DFT results

We ran r2SCAN on O<sub>7</sub>Ti<sub>2</sub>Tl<sub>2</sub> (space group Fd-3m) and found that its V/N is 11.8 A^3/atom. When Ba3ClInS4 (I4/mcm) is measured, the volume is 27.93 Å³/atom (296 K, diffraction). When Ba<sub>3</sub>ClInS<sub>4</sub> (space group I4/mcm) is calculated with r²SCANh, the V/N is 28.4 A^3/atom. When Rh2HfSi (space group Cmcm) is calculated with r2SCAN, the V/N is 15.1 A^3/atom. We ran r2SCAN on B<sub>6</sub>Mn<sub>5</sub> (space group Cmmm) and found that its V/N is 8.2 A^3/atom. When Co<sub>3</sub>Hf<sub>8</sub>Pd (space group C222) is calculated with r2SCAN, the V/N is 18.4 A^3/atom. We ran PBEsol on Ag<sub>2</sub>PS<sub>4</sub> (space group I-42m) and found that its V/N is 22.9 A^3/atom. We ran PBEsol on B<sub>2</sub>Ni<sub>4</sub>PdPt (space group Amm2) (-0.8% biaxial strain in the (001) plane) and found that its V/N is 10.2 A^3/atom. In experiments on O7Sr3Ti2 (I4/mmm), the volume is 12.92 Å³/atom (diffraction). When Ruddlesden–Popper O<sub>7</sub>Sr<sub>3</sub>Ti<sub>2</sub> (space group I4/mmm) is calculated with PBEsol, the V/N is 12.7 A^3/atom. In the lab, Br9Cs3Y2 (R-3c) shows a volume of 37.16 Å³/atom (diffraction). When Br<sub>9</sub>Cs<sub>3</sub>Y<sub>2</sub> (space group R-3c) is calculated with r²SCAN+rVV10, the V/N is 36.0 A^3/atom. We ran PBEsol on Ge<sub>2</sub>In<sub>2</sub>La<sub>2</sub>O (space group I4/mmm) and found that its V/N is 23.0 A^3/atom. When ScTi5Co6 (space group Immm) is calculated with r2SCAN, the V/N is 13.7 A^3/atom. We ran PBEsol on AlAs<sub>2</sub>Ga<sub>3</sub>P<sub>2</sub> (space group P3m1) (at 4 GPa) and found that its V/N is 20.4 A^3/atom. We ran r2SCAN on CMgN<sub>3</sub>ScTi<sub>2</sub> (space group P4/mmm) and found that its V/N is 10.2 A^3/atom. We ran r2SCAN on B<sub>2</sub>Ir<sub>2</sub>RhSc (space group Cmmm) and found that its V/N is 12.7 A^3/atom. We ran r2SCAN on TlSrLaCuO5 (space group P4mm) and found that its V/N is 14.0 A^3/atom. We ran r²SCAN+D4 on ZnGaBiSe (space group P3m1) and found that its V/N is 27.1 A^3/atom. We ran r2SCAN on NaPaPtSe<sub>3</sub> (space group Cmcm) and found that its V/N is 23.9 A^3/atom. We ran r²SCAN+rVV10 on Am<sub>3</sub>Bi (space group P6<sub>3</sub>/mmc) and found that its V/N is 30.2 A^3/atom. When PbFCl-type ClGdO is calculated with r2SCAN, the V/N is 17.4 A^3/atom. We ran SevenNet-l3i5 (machine-learned potential) on Ca<sub>3</sub>CuSn<sub>2</sub> (space group P4/mmm) and found that its V/N is 26.5 A^3/atom. We ran r2SCAN on AlNiP (space group I4/mmm) and found that its V/N is 13.1 A^3/atom. When Al<sub>5</sub>Cu<sub>2</sub>Rh<sub>3</sub> (space group P4/mmm) is calculated with r2SCAN, the V/N is 13.1 A^3/atom. We ran PBEsol on AgHg2InS4 (space group Pmn21) and found that its V/N is 24.6 A^3/atom. We ran r²SCAN+rVV10 on Al<sub>10</sub>MnRe (space group Imm2) and found that its V/N is 14.3 A^3/atom.